According to r2SCAN+U, MnV3O8 in Cm has a S_vib(50 K) of 8 J/(mol K), a S_vib(100 K) of 42 J/(mol K), a S_vib(200 K) of 130 J/(mol K), a S_vib(298 K) of 209 J/(mol K), a S_vib(600 K) of 385 J/(mol K) and a S_vib(1000 K) of 530 J/(mol K).
According to r²SCAN, intermetallic Ba2Pt12Ga7 in P-6 has an E_hull of 64 meV per atom, a cohesive energy (E_coh) of 5.09 eV atom⁻¹, a total density of states (TDOS) at E_F of 0.40 per eV per atom, a bare linear specific-heat coefficient γ_b of 19.9 mJ/(mol K²), a ρ of 14.01 g/cm³ and a spin-orbit-corrected formation energy per atom of -0.665 eV atom⁻¹.
At the r²SCAN level, intermetallic ZrPt2Zn in Fm-3m shows an E_hull of 79 meV per atom, a cohesive energy (E_coh) of 5.53 eV atom⁻¹, a total density of states (TDOS) at E_F of 0.46 per eV per atom, a bare linear specific-heat coefficient γ_b of 4.32 mJ/(mol K²), a ρ of 13.7 g/cm³ and a spin-orbit-corrected formation energy per atom of -0.869 eV atom⁻¹.
At the PBEsol+DMFT level, the (100) surface of RuZn3 in I4/mmm (3.7 Å film) shows a γ of 11.104 mJ/(mol K²).
According to r²SCAN, intermetallic CePd2In in P6_3/mmc has an E_hull of 3 meV per atom, a cohesive energy (E_coh) of 4.45 eV atom⁻¹, a total density of states (TDOS) at E_F of 0.72 per eV per atom, a bare linear specific-heat coefficient γ_b of 6.80 mJ/(mol K²) and a ρ of 9.03 g/cm³. Measurements on it find a Sommerfeld coefficient of 136.8 mJ/(mol K²) (electronic C/T well below Neel temperature, antiferromagnetic state).
At the r²SCAN level, Hf6MnRh5 in Immm shows an E_hull of 58 meV per atom, a cohesive energy (E_coh) of 6.47 eV atom⁻¹, a total density of states (TDOS) at E_F of 0.80 per eV per atom, a bare linear specific-heat coefficient γ_b of 22.8 mJ/(mol K²), a ρ of 13.39 g/cm³ and a spin-orbit-corrected formation energy per atom of -0.764 eV atom⁻¹.
According to r²SCAN, intermetallic PuNi4Cd in F-43m has an E_hull of 0.0 meV per atom, a cohesive energy (E_coh) of 4.04 eV atom⁻¹, a total density of states (TDOS) at E_F of 0.89 per eV per atom, a bare linear specific-heat coefficient γ_b of 12.54 mJ/(mol K²), a ρ of 11.45 g/cm³ and a spin-orbit-corrected formation energy per atom of -0.252 eV atom⁻¹.
At the PBEsol+DMFT level, CaCo2SiGe in I4mm shows a γ of 5.840 mJ/(mol K²).
According to r²SCAN, HfTi2Pd4Sb4 in I-42m has a C_V at 50 K of 85 J/(mol K), a C_V at 100 K of 183 J/(mol K), a C_V at 200 K of 245 J/(mol K), a C_V at 298 K of 261 J/(mol K), a C_V at 600 K of 271 J/(mol K) and a C_V at 1000 K of 273 J/(mol K).
According to PBEsol+DMFT, intermetallic LaCo2Ga2 in I4/mmm has a γ of 7.645 mJ/(mol K²).
According to r²SCAN, intermetallic YMgCu in P-62m has an E_hull of 1 meV per atom, a cohesive energy (E_coh) of 3.45 eV atom⁻¹, a total density of states (TDOS) at E_F of 0.77 per eV per atom, a bare linear specific-heat coefficient γ_b of 5.43 mJ/(mol K²) and a ρ of 4.59 g/cm³.
According to r²SCAN, intermetallic Ta2Ni3 in P4/nmm has an E_hull of 23 meV per atom, a cohesive energy (E_coh) of 6.26 eV atom⁻¹, a total density of states (TDOS) at E_F of 0.43 per eV per atom, a bare linear specific-heat coefficient γ_b of 5.05 mJ/(mol K²), a ρ of 13.29 g/cm³ and a spin-orbit-corrected formation energy per atom of -0.293 eV atom⁻¹.
According to r2SCAN+rVV10, Ag2Te2S in C2/m has a S_vib(50 K) of 59.5 J/(mol K), a S_vib(100 K) of 117.0 J/(mol K), a S_vib(200 K) of 191.5 J/(mol K), a S_vib(298 K) of 239.0 J/(mol K), a S_vib(600 K) of 324.5 J/(mol K) and a S_vib(1000 K) of 388.0 J/(mol K).
At the r²SCAN level, Mo2TcSe4 in P-1 shows an E_hull of 0.0 meV per atom, a cohesive energy (E_coh) of 4.61 eV atom⁻¹, a total density of states (TDOS) at E_F of 0.14 per eV per atom, a bare linear specific-heat coefficient γ_b of 2.38 mJ/(mol K²) and a ρ of 6.52 g/cm³.
According to r²SCAN, B2 PdCu in Pm-3m has a C_V at 50 K of 15.4 J/(mol K), a C_V at 100 K of 33.4 J/(mol K), a C_V at 200 K of 44.6 J/(mol K), a C_V at 298 K of 47.4 J/(mol K), a C_V at 600 K of 49.2 J/(mol K) and a C_V at 1000 K of 49.6 J/(mol K).
According to r2SCAN+U, SrMnSi2O6 in C2/c has a S_vib(50 K) of 10 J/(mol K), a S_vib(100 K) of 41 J/(mol K), a S_vib(200 K) of 111 J/(mol K), a S_vib(298 K) of 173 J/(mol K), a S_vib(600 K) of 312 J/(mol K) and a S_vib(1000 K) of 430 J/(mol K).
According to PBEsol+DMFT, CoPd3Ni4 in P4/mmm has a γ of 154.48 mJ/(mol K²).
According to r2SCAN+rVV10, glassy 48.2BaO-20.5B2O3-31.3SiO2 (mol%) (remark: a learned potential made the glass) has a vibrational contribution to the entropy at 300 K of 2.48 k_B per atom and a zero-point vibrational energy of 90.3 meV per atom.
At the r²SCAN level, intermetallic Au2ZnAl2 in Pmmn shows an E_hull of 20 meV per atom, a cohesive energy (E_coh) of 3.46 eV atom⁻¹, a total density of states (TDOS) at E_F of 0.25 per eV per atom, a bare linear specific-heat coefficient γ_b of 2.90 mJ/(mol K²), a ρ of 9.91 g/cm³ and a spin-orbit-corrected formation energy per atom of -0.390 eV atom⁻¹.
At the PBEsol+DMFT level, the molybdenum gallium boride Mo3Ga2B2 in Immm shows a γ of 15.736 mJ/(mol K²).
According to r²SCAN, intermetallic Hf6CoSn2 in P-62m has an E_hull of 0.0 meV per atom, a cohesive energy (E_coh) of 5.87 eV atom⁻¹, a total density of states (TDOS) at E_F of 0.64 per eV per atom, a bare linear specific-heat coefficient γ_b of 13.59 mJ/(mol K²), a ρ of 12.28 g/cm³ and a spin-orbit-corrected formation energy per atom of -0.387 eV atom⁻¹.
At the PBEsol+DMFT level, intermetallic Sc4CoCu3 in P4/mmm (-2.4% equibiaxial strain in (001)) shows a γ of 17.504 mJ/(mol K²).
At the r²SCAN level, the lithium magnesium vanadium oxide LiMgVO4 in Cmcm shows a S_vib(50 K) of 3.5 J/(mol K), a S_vib(100 K) of 19.6 J/(mol K), a S_vib(200 K) of 67.9 J/(mol K), a S_vib(298 K) of 112.7 J/(mol K), a S_vib(600 K) of 212.8 J/(mol K) and a S_vib(1000 K) of 296.8 J/(mol K).
According to PBEsol+DMFT, the lutetium cobalt carbide LuCoC2 in Amm2 has a γ of 5.056 mJ/(mol K²). Experimentally, it has a Sommerfeld coefficient of 5.92 mJ/(mol K²) (from 1.7 to 7.7 K, from the heat capacity, on a single crystal).
According to r²SCAN, the yttrium manganese selenide YMn2Se4 in Cmcm has an E_hull of 34 meV per atom, a cohesive energy (E_coh) of 4.25 eV atom⁻¹, a total density of states (TDOS) at E_F of 0.29 per eV per atom, a bare linear specific-heat coefficient γ_b of 4.76 mJ/(mol K²) and a ρ of 5.55 g/cm³.
At the r²SCAN level, Y4AuSeS2 in P2/m shows an E_hull of 35 meV per atom, a cohesive energy (E_coh) of 5.39 eV atom⁻¹, a total density of states (TDOS) at E_F of 0.56 per eV per atom, a bare linear specific-heat coefficient γ_b of 10.48 mJ/(mol K²), a ρ of 6.26 g/cm³ and a spin-orbit-corrected formation energy per atom of -1.868 eV atom⁻¹.
At the PBEsol+DMFT level, the zirconium vanadium nitride ZrV2N in Cmmm shows a γ of 12.600 mJ/(mol K²).
According to r²SCAN, LiYF4 in I41/a has a C_V at 50 K of 16.8 J/(mol K), a C_V at 100 K of 52.2 J/(mol K), a C_V at 200 K of 103.8 J/(mol K), a C_V at 298 K of 124.8 J/(mol K), a C_V at 600 K of 142.8 J/(mol K) and a C_V at 1000 K of 147.0 J/(mol K). In experiments on it, the heat capacity is 136 J/(mol K) (scheelite).
According to r²SCAN, the zirconium iron silicide Zr2Fe3Si in P6_3/mmc has a C_V at 50 K of 20.4 J/(mol K), a C_V at 100 K of 73.2 J/(mol K), a C_V at 200 K of 121.8 J/(mol K), a C_V at 298 K of 135.6 J/(mol K), a C_V at 600 K of 145.8 J/(mol K) and a C_V at 1000 K of 148.2 J/(mol K).
At the r²SCAN level, intermetallic FePt3 in C2/m shows an E_hull of 88 meV per atom, a cohesive energy (E_coh) of 5.64 eV atom⁻¹, a total density of states (TDOS) at E_F of 0.82 per eV per atom, a bare linear specific-heat coefficient γ_b of 7.72 mJ/(mol K²), a ρ of 18.11 g/cm³ and a spin-orbit-corrected formation energy per atom of -0.194 eV atom⁻¹. Experiment gives FePt3 (Pm-3m) a formation enthalpy of -82.78 kJ/mol (high-temperature direct synthesis calorimetry). Experiment gives FePt3 (isoferroplatinum, Pm-3m) a density of 18.42 g/cm³ (calculated from X-ray cell).
At the PBEsol+DMFT level, Sc3CoIn2 in P4/mmm (at 10 GPa) shows a γ of 12.996 mJ/(mol K²).
At the r2SCAN+rVV10 level, KMnTe2 in I-4m2 shows an E_hull of 125 meV per atom, a cohesive energy (E_coh) of 3.07 eV atom⁻¹, a total density of states (TDOS) at E_F of 0.37 per eV per atom, a bare linear specific-heat coefficient γ_b of 3.52 mJ/(mol K²), a ρ of 4.43 g/cm³ and a spin-orbit-corrected formation energy per atom of -0.719 eV atom⁻¹.